compound, symmetry, theory, result, experimental value
Sr₂NH, R3̄m, DFT-r2SCAN, density 4.00 g/cm³; energy above competing phases -35 meV/atom, -
Nb3SeI7, P3m1, r2SCAN+rVV10, volume 31.2 Å³ per atom, -
HfTiO₄, Cmmm, r2SCANh, volume 11.4 Å³ per atom, -
Sr2GaSiC6, P-6m2, "r2SCAN, for the best-conducting or the mean polarisation", energy of the lowest plasmon for the best-conducting or the mean polarisation 8.32 eV, -
FeF₃, Amm2, r2SCAN+U, energy of formation -2.59 eV per atom, "FeF3 (D0_12, R-3c): formation enthalpy -1041.8 kJ/mol (298 K)"
InSnCl3, R3c, r2SCAN+rVV10, density 3.82 g/cm³; cohesive energy 3.12 eV/atom, -
TaSiC₂, P4̄m2, PET-OMAD-S (machine-learned potential), lowest optical phonon at the zone centre (negative if imaginary) 96.77 cm⁻¹, -
LaSc₃As₄, Pm3̄m, optB88-vdW, shear modulus (Hill average) 49.18 GPa; Young's modulus (Hill average) 121.6 GPa; highest zone-centre vibration of the computed cell 247.9 cm⁻¹; energy of mixing from ScAs and LaAs in the Fm-3m structure 151.7 meV/atom; Poisson's ratio (Hill average) 0.236; longitudinal speed of sound in a polycrystal 5.295 km/s, -
GaLuO3, Cm, DFT-PBEsol, lattice constant a 12.39 Å; lattice constant b 3.166 Å; lattice constant c 6.595 Å, -
U₉C₃P₂S₄, P3̄m1, DFT-r2SCAN, density 10.91 g/cm³; cohesive energy 6.19 eV/atom; states at Fermi level 0.84 per eV per atom, -
Y₃TaC₂H₄, P3̄m1, "PET-OMAD, quasi-harmonic to first order (on a structure that the potential relaxed and DFT didn't)", mean linear thermal expansion at 300 K by a learned potential 8.0 10⁻⁶/K; mean linear thermal expansion from 300 to 1000 K by a learned potential 10.9 10⁻⁶/K; mean Grüneisen parameter at 300 K by a learned potential 1.43; thermal expansion along a at 300 K by a learned potential 9.3 10⁻⁶/K; thermal expansion along b at 300 K by a learned potential 9.3 10⁻⁶/K; thermal expansion along c at 300 K by a learned potential 5.5 10⁻⁶/K, -
Yb2Al3Sn3, Pmmm, DFT-r2SCAN, density 7.44 g/cm³; energy above competing phases 42 meV/atom; cohesive energy 3.44 eV/atom; states at Fermi level 0.55 per eV per atom, -
Ti₅AgSb₃, P6₃/mcm, DFT-PBEsol, volume 17.7 Å³ per atom, -
LuY3, Pm-3m, DFT-r2SCAN, calculated band gap 0.00 eV, -
Cs₂MgSnBr₆, Fm3̄m, DFT-r2SCAN, density 4.18 g/cm³; energy above competing phases 25 meV/atom; cohesive energy 3.03 eV/atom, -
Ba₂MgC₆O₆N₆, R3̄, DFT-r2SCAN, volume 11.4 Å³ per atom, "volume 11.37 Å³/atom (153 K, diffraction)"